Calculations on CaCo2Si3 (Cmcm) with r2SCAN yield a hull distance of 9 meV atom⁻¹, a cohesive energy of 4.77 eV per atom, a density of states at the Fermi level of 0.31 per eV per atom, a bare Sommerfeld coefficient of 4.44 mJ/(mol K²) and a density ρ of 4.72 g/cm³.
Calculations on the (1 0 0) surface plane of TiNbO4 (Pmma) (5.8 Å thick film) with PBEsol+DMFT yield an electronic heat capacity coefficient of 9.480 mJ/(mol K²).
With r2SCAN, we obtain for amorphous Ni0.53Ir0.29N0.13Si0.05 (remark: a learned potential made the glass) a lattice vibrational entropy at 300 K of 3.67 k_B per atom and a phonon zero-point energy of 41.1 meV atom⁻¹.
With r2SCAN, we obtain for CaYIn2 (P4/mmm) a hull distance of 9 meV atom⁻¹, a cohesive energy of 3.34 eV per atom, a density of states at the Fermi level of 0.47 per eV per atom, a bare Sommerfeld coefficient of 4.48 mJ/(mol K²) and a density ρ of 5.45 g/cm³.
Calculations on SnVMoS6 (P3m1) (under 4 GPa pressure) with PBEsol+DMFT yield an electronic heat capacity coefficient of 22.725 mJ/(mol K²).
Calculations on thallium bismuth diselenide (TlBiSe2) (R-3m) with r²SCAN+rVV10 yield a C_V at 50 K of 62.0 J/(mol K), a C_V at 100 K of 86.8 J/(mol K), a C_V at 200 K of 96.0 J/(mol K), a C_V at 298 K of 98.0 J/(mol K), a C_V at 600 K of 99.2 J/(mol K) and a C_V at 1000 K of 99.6 J/(mol K).
With r2SCAN, we obtain for BaHgSn (P63/mmc) a hull distance of 0.0 meV atom⁻¹, a cohesive energy of 2.62 eV per atom, a density of states at the Fermi level of 0.09 per eV per atom, a bare Sommerfeld coefficient of 0.60 mJ/(mol K²), a density ρ of 7.39 g/cm³ and an energy of formation including the spin-orbit interaction of -0.734 eV per atom.
With r2SCAN, we obtain for LaNi9Zn2 (P4/mbm) a hull distance of 25 meV atom⁻¹, a cohesive energy of 4.24 eV per atom, a density of states at the Fermi level of 0.85 per eV per atom, a bare Sommerfeld coefficient of 24.0 mJ/(mol K²) and a density ρ of 8.60 g/cm³.
Calculations on Sr2Ru (Fm-3m) with PBEsol+DMFT yield an electronic heat capacity coefficient of 6.492 mJ/(mol K²).
With r2SCAN, we obtain for Li4RhSbO6 (C2) a C_V at 50 K of 18 J/(mol K), a C_V at 100 K of 72 J/(mol K), a C_V at 200 K of 173 J/(mol K), a C_V at 298 K of 226 J/(mol K), a C_V at 600 K of 277 J/(mol K) and a C_V at 1000 K of 292 J/(mol K).
With r²SCAN+rVV10, we obtain for BaCuSnSe3 (P21/m) a hull distance of 75 meV atom⁻¹, a cohesive energy of 3.99 eV per atom, a density of states at the Fermi level of 0.50 per eV per atom, a bare Sommerfeld coefficient of 7.08 mJ/(mol K²), a density ρ of 5.80 g/cm³ and an energy of formation including the spin-orbit interaction of -0.993 eV per atom.
Calculations on Cd(OH)Cl (P63mc) with r²SCAN+rVV10 yield a C_V at 50 K of 22.0 J/(mol K), a C_V at 100 K of 42.4 J/(mol K), a C_V at 200 K of 63.6 J/(mol K), a C_V at 298 K of 74.4 J/(mol K), a C_V at 600 K of 86.0 J/(mol K) and a C_V at 1000 K of 90.4 J/(mol K).
With PBEsol+DMFT, we obtain for HfNbMn2 (P4/mmm) an electronic heat capacity coefficient of 12.636 mJ/(mol K²).
Calculations on h-indium manganite (MnInO3) (P63cm) with r²SCAN+U yield a C_V at 50 K of 13.5 J/(mol K), a C_V at 100 K of 37.5 J/(mol K), a C_V at 200 K of 76.5 J/(mol K), a C_V at 298 K of 97.0 J/(mol K), a C_V at 600 K of 116.5 J/(mol K) and a C_V at 1000 K of 121.5 J/(mol K).
With r²SCAN+U, we obtain for La2CoMnO6 (R-3) a C_V at 50 K of 35 J/(mol K), a C_V at 100 K of 89 J/(mol K), a C_V at 200 K of 164 J/(mol K), a C_V at 298 K of 200 J/(mol K), a C_V at 600 K of 235 J/(mol K) and a C_V at 1000 K of 244 J/(mol K).
With r2SCAN, we obtain for BaCaAu4 (P6/mmm) a hull distance of 0.0 meV atom⁻¹, a cohesive energy of 3.76 eV per atom, a density of states at the Fermi level of 0.28 per eV per atom, a bare Sommerfeld coefficient of 3.96 mJ/(mol K²), a density ρ of 10.51 g/cm³ and an energy of formation including the spin-orbit interaction of -0.784 eV per atom.
With PBEsol+DMFT, we obtain for NiCuIn (F-43m) an electronic heat capacity coefficient of 4.278 mJ/(mol K²).
With r²SCAN+rVV10, we obtain for amorphous Ta50Ti30Bi20 oxide (remark: a learned potential made the glass) a lattice vibrational entropy at 300 K of 2.50 k_B per atom and a phonon zero-point energy of 68.9 meV atom⁻¹.
With r2SCAN, we obtain for LiEu2(CN2)I3 (Fd-3m) a vibrational entropy S_vib at T = 50 K of 63.9 J/(mol K), a vibrational entropy S_vib at T = 100 K of 144.9 J/(mol K), a vibrational entropy S_vib at T = 200 K of 255.6 J/(mol K), a vibrational entropy S_vib at T = 298 K of 329.4 J/(mol K), a vibrational entropy S_vib at T = 600 K of 469.8 J/(mol K) and a vibrational entropy S_vib at T = 1000 K of 578.7 J/(mol K).
Calculations on 1T-palladium diselenide (PdSe2) with PBEsol+DMFT yield an electronic heat capacity coefficient of 3.051 mJ/(mol K²).
Calculations on La4BiPSe2 (P2/m) with r²SCAN+rVV10 yield a hull distance of 53 meV atom⁻¹, a cohesive energy of 5.47 eV per atom, a density of states at the Fermi level of 0.43 per eV per atom, a bare Sommerfeld coefficient of 8.16 mJ/(mol K²), a density ρ of 6.59 g/cm³ and an energy of formation including the spin-orbit interaction of -1.911 eV per atom.
With r2SCAN, we obtain for Mg2IrIn (P4/mmm) a hull distance of 73 meV atom⁻¹, a cohesive energy of 3.54 eV per atom, a density of states at the Fermi level of 0.30 per eV per atom, a bare Sommerfeld coefficient of 2.88 mJ/(mol K²), a density ρ of 8.05 g/cm³ and an energy of formation including the spin-orbit interaction of -0.292 eV per atom.
Calculations on MgAgZn (Imma) with r2SCAN yield a hull distance of 0.0 meV atom⁻¹, a cohesive energy of 2.19 eV per atom, a density of states at the Fermi level of 0.25 per eV per atom, a bare Sommerfeld coefficient of 1.80 mJ/(mol K²) and a density ρ of 6.29 g/cm³.
With r2SCAN, we obtain for PtAlO4 (I41md) a hull distance of 13 meV atom⁻¹, a cohesive energy of 5.12 eV per atom, a density of states at the Fermi level of 0.13 per eV per atom, a bare Sommerfeld coefficient of 1.80 mJ/(mol K²), a density ρ of 8.03 g/cm³ and an energy of formation including the spin-orbit interaction of -1.699 eV per atom.
In the lab, CuCrO2 (R-3m) shows a heat capacity of 76.52 J/(mol K) (powder, 298.15 K, DSC and drop calorimetry). Calculations on 2H-copper(I) chromite (CuCrO2) with r²SCAN+U yield a C_V at 50 K of 12.4 J/(mol K), a C_V at 100 K of 29.2 J/(mol K), a C_V at 200 K of 56.8 J/(mol K), a C_V at 298 K of 74.0 J/(mol K), a C_V at 600 K of 91.6 J/(mol K) and a C_V at 1000 K of 96.8 J/(mol K).
With r2SCAN, we obtain for Ti0.37Zr0.27B0.2Si0.16 glass (remark: a learned potential made the glass) a lattice vibrational entropy at 300 K of 3.05 k_B per atom and a phonon zero-point energy of 49.5 meV atom⁻¹.
With PET-OMAD-S (machine-learned potential), we obtain for TiIrBi (F-43m) a lowest optical phonon frequency at Γ (imaginary shown as negative) of 160.5 1/cm, a linear CTE α_avg (300 K) of 6.195 ×10⁻⁶ K⁻¹, a mean Gruneisen parameter ⟨γ⟩ (300 K) of 1.288, an isobaric heat capacity at 300 K of 71.64 J/(mol K) and an entropy at 298.15 K of 110.25 J/(mol K).
Calculations on ZnGaAlTe4 (I-4) with r²SCAN+rVV10 yield a vibrational entropy S_vib at T = 50 K of 46.2 J/(mol K), a vibrational entropy S_vib at T = 100 K of 114.1 J/(mol K), a vibrational entropy S_vib at T = 200 K of 212.1 J/(mol K), a vibrational entropy S_vib at T = 298 K of 276.5 J/(mol K), a vibrational entropy S_vib at T = 600 K of 394.8 J/(mol K) and a vibrational entropy S_vib at T = 1000 K of 483.7 J/(mol K).
Calculations on CuAu8Sn2 (Immm) with r2SCAN yield a hull distance of 41 meV atom⁻¹, a cohesive energy of 3.45 eV per atom, a density of states at the Fermi level of 0.30 per eV per atom, a bare Sommerfeld coefficient of 7.9 mJ/(mol K²), a density ρ of 14.96 g/cm³ and an energy of formation including the spin-orbit interaction of -0.018 eV per atom.
Calculations on Ca3Hf2NbN6 (C2/m) with r2SCAN yield a hull distance of 12 meV atom⁻¹, a cohesive energy of 6.18 eV per atom, a density of states at the Fermi level of 0.17 per eV per atom, a bare Sommerfeld coefficient of 4.8 mJ/(mol K²), a density ρ of 7.16 g/cm³ and an energy of formation including the spin-orbit interaction of -1.664 eV per atom.
With r2SCAN, we obtain for Ti2RhIn (P4/mmm) a hull distance of 49 meV atom⁻¹, a cohesive energy of 4.82 eV per atom, a density of states at the Fermi level of 0.93 per eV per atom, a bare Sommerfeld coefficient of 8.76 mJ/(mol K²) and a density ρ of 7.64 g/cm³.
Calculations on Sn2TiTe3Se3 (P1) with PBEsol+DMFT yield an electronic heat capacity coefficient of 10.485 mJ/(mol K²).